DFT results

Q: What does hybrid DFT (HSE06) give for Ge1 Si4 Sn1 (Cm)?
A: The computed band gap is 0.84 eV.

Task: estimate the DD-RSH-CAM with spin-orbit coupling result for Li1 O2 Ta1 (P6₃/mmc).
Answer: computed band gap 2.73 eV

Task: estimate the DFT (r2SCAN) result for Zr10AlSb6O (P-31m).
Answer: computed band gap 0.00 eV

As measured, RuAs2 (Pnnm) has a band gap of 0.69 eV (powder, temperature-dependent resistivity).
Q: What does optB88-vdW give for anduoite (ruthenium diarsenide)?
A: The computed band gap is 0.43 eV.

Q: What does hybrid DFT (HSE06) give for Ag1 F12 Ta2 (P1̄)?
A: The computed band gap is 3.21 eV.

Q: What does DFT (r2SCAN) give for B3 C1 Hf2 (Imm2) (uniaxially strained by -3% along [010], zero transverse strain)?
A: The computed band gap is 0.00 eV.

Q: What does DFT (r2SCAN) give for Ag1 Pd2 Sn1 (Fm3̄m)?
A: The computed band gap is 0.00 eV.

Task: estimate the r²SCAN+rVV10 result for Ag1 Au1 Bi2 Sr2 (P3m1).
Answer: computed band gap 0.00 eV

Task: estimate the rev-vdW-DF2 result for Cd1 O3 Sn2 (P2₁/m).
Answer: computed band gap 0.16 eV

Task: estimate the hybrid DFT (HSE06) result for LuMn2O5 (Pbam).
Answer: computed band gap 3.04 eV

Q: What does hybrid DFT (HSE06) give for NiSnSbO6 (C2/c)?
A: The computed band gap is 1.54 eV.

Q: What does DD-RSH-CAM with spin-orbit coupling give for Ge1 Ir1 Se1 (P2₁/c)?
A: The computed band gap is 1.28 eV.

Q: What does DFT (r2SCAN) give for Cs2ZnO2 (P21/c)?
A: The computed band gap is 2.23 eV.

In experiments on LaLuO3 (Pnma), the optical gap is 5.6 eV (at an unstated temperature, on a single crystal).
Q: What does HSE06@PBE give for lanthanum lutetium oxide (P3m1) ((112̄0) plane strained biaxially by -0.8%)?
A: The computed band gap is 5.95 eV.

Q: What does HSE12s give for Ag16 Co1 Ru1 (C2/m)?
A: The computed band gap is 0.00 eV.

Q: What does DFT (r2SCAN) give for Al1 Cu3 Se4 (I4̄2m)?
A: The computed band gap is 0.00 eV.